Calculations on MgInVO4 [C2/m] with r2SCAN+U yield an average volume per atom of 11.8 Å³ per atom. With PBEsol, we obtain for Bi2 Cd1 Zn2 [P-3m1, trigonal] an average volume per atom of 25.3 Å³ per atom. With r2SCAN, we obtain for Hf3 O1 Zn1 [Cmcm, orthorhombic] an average volume per atom of 16.2 Å³ per atom. With r2SCAN, we obtain for As1 Ga3 Te4 Zn1 [P1, triclinic] an average volume per atom of 28.9 Å³ per atom. Calculations on C16H16O14U [P-1, triclinic] with r2SCAN+rVV10 yield an average volume per atom of 9.3 Å³ per atom. As measured, it has a volume of 9.72 Å³/atom (150 K, diffraction). With PET-OMat-S (machine-learned potential), we obtain for Na2ZnTiTe4 [I-4] an average volume per atom of 36.1 Å³ per atom. With PET-OMat-S (machine-learned potential), we obtain for Nb5 Ta2 V5 [P2/m, monoclinic] (periodic 1/1 multilayer) an average volume per atom of 16.5 Å³ per atom. With r2SCAN, we obtain for Ag3 Al2 Ga2 [C2/m, monoclinic] an average volume per atom of 17.9 Å³ per atom. Calculations on Ca1 Si1 Sr1 [F-43m, cubic] with MACE-MPA-0 (machine-learned potential) yield an average volume per atom of 32.5 Å³ per atom. Experimentally, Ca1 Si1 Sr1 (Pnma) has a volume of 30.63 Å³/atom (diffraction). Calculations on Cs1 Ir1 S2 [R3m, rhombohedral] with r2SCAN yield an average volume per atom of 22.5 Å³ per atom. Calculations on Ca1 O6 W2 [C2/m, monoclinic] with r2SCAN+U yield an average volume per atom of 13.2 Å³ per atom. With vdW-DF3-opt2, we obtain for 1T-stannic selenide an average volume per atom of 26.0 Å³ per atom. When it is measured, the volume is 25.64 Å³/atom (diffraction). Calculations on Ag2PbHgBr6 [R3] with r2SCAN+rVV10 yield an average volume per atom of 29.4 Å³ per atom. With HSE06, we obtain for Ge2 Ru2 Y1 [I4/mmm, tetragonal] an average volume per atom of 17.5 Å³ per atom. As measured, Ge2 Ru2 Y1 (I4/mmm) has a volume of 17.56 Å³/atom (diffraction). With HSE06, we obtain for monteponite (cadmium monoxide) ((110) in-plane biaxial strain of -1%) an average volume per atom of 12.9 Å³ per atom. Experimentally, unstrained CdO (Fm-3m) has a volume of 12.95 Å³/atom (diffraction). Calculations on NaInTe2 [Ibam] (no spin) with r2SCAN yield an average volume per atom of 32.1 Å³ per atom. Measurements on NaInTe2 (I4/mcm) find a volume of 31.53 Å³/atom (diffraction). With r2SCAN+rVV10, we obtain for Au1 Se4 Te1 [C2/m, monoclinic] an average volume per atom of 25.7 Å³ per atom. Calculations on Au1 La3 S6 [P-1, triclinic] ((001) in-plane biaxial strain of -3.6%) with PBE0 yield an average volume per atom of 25.2 Å³ per atom. Calculations on HfTiCo2B6 [C2/m] (2 + 2 superlattice) with r2SCAN yield an average volume per atom of 8.6 Å³ per atom. Calculations on Al5 N2 P3 [R3m, rhombohedral] with BEEF-vdW yield an average volume per atom of 16.4 Å³ per atom. With r2SCAN, we obtain for Bi1 O4 Rb2 Y1 [P2/m, monoclinic] an average volume per atom of 17.8 Å³ per atom. With r2SCAN, we obtain for B1 Cs1 O11 P2 Zn4 [P21/m, monoclinic] an average volume per atom of 14.7 Å³ per atom. In the lab, B1 Cs1 O11 P2 Zn4 (P21/m) shows a volume of 14.74 Å³/atom (296 K, diffraction). Calculations on BaNb4O6 [P4/mmm] with SevenNet-l3i5 (machine-learned potential) yield an average volume per atom of 13.6 Å³ per atom. Calculations on L12 Ni3Sn [Pm-3m] with HSE06 yield an average volume per atom of 12.5 Å³ per atom. Measurements on Ni3Sn (Pm-3m) find a volume of 13.03 Å³/atom (diffraction). Calculations on TaNbCr4 [I-4m2] with r2SCAN yield an average volume per atom of 13.7 Å³ per atom. Calculations on K2SnBi [Pbcm] with r2SCAN+rVV10 yield an average volume per atom of 36.4 Å³ per atom. With r2SCAN, we obtain for Al3 Cu1 Ir2 Y3 [P-62m, hexagonal] an average volume per atom of 18.9 Å³ per atom. With HSE06, we obtain for Ge8 Sr1 [P-3m1, trigonal] an average volume per atom of 23.9 Å³ per atom. Calculations on C4H8N6 [P21/c, monoclinic] with r2SCAN+rVV10 yield an average volume per atom of 8.8 Å³ per atom. Experimentally, it has a volume of 9.19 Å³/atom (93 K, diffraction). Calculations on Cu3 Sn4 Sr2 Zn1 [P-4m2, tetragonal] with r2SCAN yield an average volume per atom of 22.5 Å³ per atom. Calculations on Ba2NiCuP2 [P-6m2] with r2SCAN yield an average volume per atom of 22.7 Å³ per atom. With r2SCAN+rVV10, we obtain for In1 Sb2 Te4 [Cmcm, orthorhombic] an average volume per atom of 32.0 Å³ per atom.